Simulation summary

Q: What does MACE-MPA-0 (machine-learned potential) give for In4PAs2Sb [P-4m2] (remark: without LO-TO splitting)?
A: The maximum zone-center phonon frequency (no LO-TO splitting) is 286 1/cm.

Task: estimate the HISS result for BaO2 [Immm] (remark: without LO-TO splitting).
Answer: maximum zone-center phonon frequency (no LO-TO splitting) 990 1/cm
Measurements on BaO2 (I4/mmm) find a highest zone-centre phonon of 843 cm⁻¹ (powder, Raman).